Computed values

| Formula | Space group | Case | experiment | Functional | Remark | Result |
|---|---|---|---|---|---|---|
| 1T-CCl<sub>2</sub>Sc<sub>2</sub> | - | - | - | diffusion Monte Carlo on cohesion (with LDA's fixed nodes) | - | cohesive energy by diffusion Monte Carlo 5.35 eV per atom |
| Heusler Au<sub>2</sub>InZr(110) surface | - | - | - | r2SCAN+rVV10 | - | surface energy 1.40 J/m2 |
| F<sub>3</sub>LiRa | P6<sub>3</sub>/mmc, hexagonal | - | - | r2SCAN+rVV10 | - | formation energy -3.79 eV/atom |
| F<sub>6</sub>KSr<sub>3</sub> | R-3m, rhombohedral | - | - | rev-vdW-DF2 | - | density 3.42 g/cm³; energy above competing phases 66 meV/atom; states at Fermi level 0.07 per eV per atom |
| TlF (thallium(I) fluoride) | P4/nmm, tetragonal | scheme: MBD-FI, parts: layers | volume = 21.91 Å³/atom (diffraction) | PBE+MBD-FI | - | volume in PBE+MBD-FI 21.51 Å³ per atom; exfoliation energy in PBE+MBD-FI 12.9 meV/Å² |
| AuIn<sub>2</sub> | Fm-3m, cubic | - | - | DFT (r2SCAN) | without LO-TO splitting | highest zone-center phonon frequency 118 cm-1 |
| HfS<sub>3</sub>Zn | Cmc2<sub>1</sub>, orthorhombic | - | - | hybrid DFT (HSE06) | - | computed least direct gap 2.16 eV |
| Ca3WO6 | R-3c | - | Ca3WO6 (P21/c): formation enthalpy = -2933 kJ/mol (298 K) | r2SCAN+U | - | formation energy -3.01 eV/atom |
| zinc-blende GaAs | F-43m | -4.5% biaxial strain in the (001) plane, other dimensions held | - | DFT (PBEsol) | - | energy relative to the unstrained cell 52.84 meV/atom; mean in-plane stress, positive in tension -8.856 GPa |
| TiNiSi | F-43m | at 5 GPa | - | DFT (PBEsol) | - | lowest optical phonon at the zone centre (negative if imaginary) 319.8 cm⁻¹; mean lattice thermal conductivity at 300 K 41.88 W/(m K); mean lattice thermal conductivity at 300 K with a single isotope of each element 47.72 W/(m K) |
| BiO<sub>3</sub>Pm | C2, monoclinic | - | - | DFT (r2SCAN) | 4f moments left out | net magnetic moment 0.00 μB/atom |
| As<sub>7</sub>Re<sub>3</sub> | Im-3m, cubic | - | - | DFT (r2SCAN) | - | density 10.58 g/cm³; energy above competing phases 29 meV/atom; cohesive energy 4.35 eV/atom; states at Fermi level 0.59 per eV per atom |
| AlCrMgO<sub>4</sub> | Imma, orthorhombic | double counting: following, kelvin: 600 | - | PBEsol+DMFT at 600 K, paramagnetic | - | paramagnet's largest lasting local moment along one axis by DMFT 2.9 μB; largest instantaneous local moment along one axis by DMFT 3.07 μB |
| ordered In<sub>0.5</sub>Ga<sub>0.5</sub>Se | P6<sub>3</sub>mc, hexagonal | ultrathin sheet, 2 layers | - | PET-OMat-S+D3(BJ) (machine-learned potential) | - | cleavage energy 0.31 J/m2 |
| InPaPd<sub>2</sub> | P6<sub>3</sub>/mmc, hexagonal | - | - | DFT (r2SCAN) | - | formation energy -0.59 eV/atom |
| 3R-gallium selenide | - | ultrathin sheet, 1 layer | - | PET-OMat-S+D3(BJ) (machine-learned potential) | - | cleavage energy 0.30 J/m2 |